When an AlP (111)A/SrMg₂As₂ (0001) heterostructure, fit 2 is calculated with r²SCAN+rVV10 with HSE06 band edges, the valence-band offset (film minus the substrate) is -0.120 eV and the conduction-band offset (film minus the substrate) is 0.287 eV.
We ran HSE06 hybrid DFT on LaSe2F (Pm) and found that its computed bandgap is 1.34 eV.
We ran r2SCAN meta-GGA on orthorhombic SrLaGa₂ (Amm2, no. 38) (remark: metallic, and in good metals electrons carry most of the heat) and found that its electronic thermal conductivity at 300 K from the Wiedemann–Franz law (PBEsol) is 5.5 W/m-K, its K/μ is 1.65, its longitudinal sound velocity v_L is 3.75 km/s, its v_t is 2.17 km/s, its mean sound velocity v_m is 2.41 km/s, its T_Debye is 232 K and its amorphous limit of the lattice thermal conductivity is 0.47 W/m-K.
We ran r2SCAN meta-GGA on monoclinic NiCu₂Sn₄ (C2/m, no. 12) and found that its 5p-projected electron count per Sn site in the occupied bands is 2.7 and its barycentre of the filled part of the Sn 5p band referenced to the Fermi energy is -3.65 eV.
We ran EAM (force field) on orthorhombic MgAg₃ (Pmmn, no. 59) and found that its lowest zone-centre optic mode frequency (negative when imaginary) is 59.39 cm-1.
We ran PBEsol+DMFT on La2Cu2S5 (P42/m) and found that its largest long-lived d-shell local moment in the paramagnetic state is 0.016 Bohr magnetons, its maximum equal-time d-shell moment is 0.347 Bohr magnetons and its quasiparticle mass enhancement factor m*/m_b is 1.002.
We ran PET-OMat-S (machine-learned potential) on trigonal Rh₃Zn₂Sb (P3̄m1, no. 164) (under uniaxial strain of +1% in the [112̄0] direction) and found that its lowest zone-centre optic mode frequency (negative when imaginary) is 97.91 cm-1.
When tetragonal LaAg₂Ga₂ (I4/mmm, no. 139) is calculated with r2SCAN meta-GGA, the V/N is 21.1 Å^3/atom.
We ran r2SCAN meta-GGA on YPtSn (P63mc) (remark: without LO-TO splitting) and found that its ω_max(Γ) is 182 cm-1.
When CoTiO3 (R-3) is calculated with PBE+U, the V/N is 10.6 Å^3/atom. Measurements on it find a volume of 10.27 Å³/atom (diffraction).
We ran r2SCAN meta-GGA on tetragonal Ba₂MgPt₃Ga₄ (P4̄m2, no. 115) and found that its interband imaginary permittivity ε″ at 3 eV is 7.5 and its interband imaginary permittivity ε″ at 5 eV is 5.6.
We ran r²SCAN+SOC on In3SbSe6 (P21/m) and found that its valence-band spin splitting is 0.00 meV, its valence-band spin-splitting coefficient α is 0.00 eV Å, its magnitude of the conduction-band spin splitting is 0.00 meV and its coefficient α of the linear-in-k spin splitting in the conduction band is 0.00 eV Å.
When rhombohedral Sc₈C₃ON₃ (R3̄m, no. 166) is calculated with r2SCAN meta-GGA (remark: metallic, and in good metals electrons carry most of the heat), the K/μ is 1.49, the longitudinal sound velocity v_L is 9.07 km/s, the v_t is 5.39 km/s, the mean sound velocity v_m is 5.97 km/s, the T_Debye is 762 K and the amorphous limit of the lattice thermal conductivity is 2.0 W/m-K.
When rhombohedral MgSn₄Te₅ (R3̄m, no. 166) is calculated with r²SCAN+rVV10, the electric field gradient V_zz at Mg is 0.20 ×10²¹ V/m², the electric field gradient asymmetry η at the magnesium nucleus is 0.00, the abs(C_Q) for Mg is 0.986 MHz and the maximum magnesium nuclear quadrupole resonance (NQR) frequency is 0.296 MHz.
We ran r²SCAN with HSE06 band edges on interstitial C (Cᵢ) in cubic gallium arsenide and found that its transition level ε(+/0) measured from the VBM is 0.36 eV and its transition level ε(+/0) measured down from the CBM is 0.99 eV.
We ran r²SCAN+rVV10 on triclinic C₁₃H₂₀Br₂N₄Ni (P1̄, no. 2) and found that its electric field gradient V_zz at Ni is -5.15 ×10²¹ V/m², its electric field gradient asymmetry η at the nickel nucleus is 0.42, its abs(C_Q) for Ni is 20.2 MHz and its maximum nickel nuclear quadrupole resonance (NQR) frequency is 10.4 MHz.
We ran r²SCAN+U on triclinic titanium monoxide (P1, no. 1) and found that its stiffness matrix element C11 is 268 GPa, its stiffness matrix element C12 is 96.6 GPa, its stiffness matrix element C13 is 84.5 GPa, its stiffness matrix element C22 is 275 GPa, its stiffness matrix element C23 is 85.5 GPa and its stiffness matrix element C33 is 255 GPa.
When C18H4F10N2O (P1) is calculated with r²SCAN+SOC, the valence-band spin splitting is 0.00 meV and the magnitude of the conduction-band spin splitting is 0.00 meV.
We ran r2SCAN meta-GGA on trechmannite AgAsS₂ and found that its electron effective mass m_n* (density of states) is 6.0 mₑ, its effective DOS N_c (T = 300 K) is 3.7e+20 cm^-3, its spacing of the two lowest CBs is 0.28 eV, its hole effective mass m_p* is 1.9 mₑ, its m*_DOS,h is 7.7 mₑ and its VB effective density of states at 300 K is 5.3e+20 cm^-3.
When triclinic La₁₂Sn₅S₂₈ (P1, no. 1) is calculated with r²SCAN+rVV10 shifted to the HSE06 gap, the computed onset–gap separation (E_onset − E_gap) is 0.12 eV, the direct optical absorption onset E_onset at 10 μm⁻¹ is 3.42 eV, the coefficient of direct absorption for 589 nm light is 0.00 per μm and the ideal solar cell efficiency η (thickness L = 0.5 μm, direct absorption) is 10.2 %.
We ran r²SCAN+U and HSE06 on monoclinic BaCuCoF₆ (C2, no. 5) and found that its stiffness matrix element C44 is 27.8 GPa, its stiffness matrix element C55 is 31.1 GPa, its stiffness matrix element C66 is 8.8 GPa, its stiffness matrix element C15 is 11.6 GPa, its stiffness matrix element C25 is -15.9 GPa and its stiffness matrix element C35 is 4.1 GPa.
When the (105) surface of Hf2SnO2 (I4/mmm) is calculated with r2SCAN meta-GGA, the surface energy σ is 1.17 J m⁻².
When tetragonal Ag₂CuSnSe₄ (I4̄, no. 82) is calculated with r²SCAN+SOC, the DOS within ~0.4 eV of E_F is 0.542 states/eV per atom.
We ran r²SCAN+rVV10 on tetragonal AgIn₅Te₈ (P4̄2m, no. 111) and found that its Te 5s-band center vs. VBM (occupied states) is -11.03 eV, its 5p-projected electron count per Te site in the occupied bands is 4.3 and its Te 5p-band center vs. VBM (occupied states) is -2.48 eV.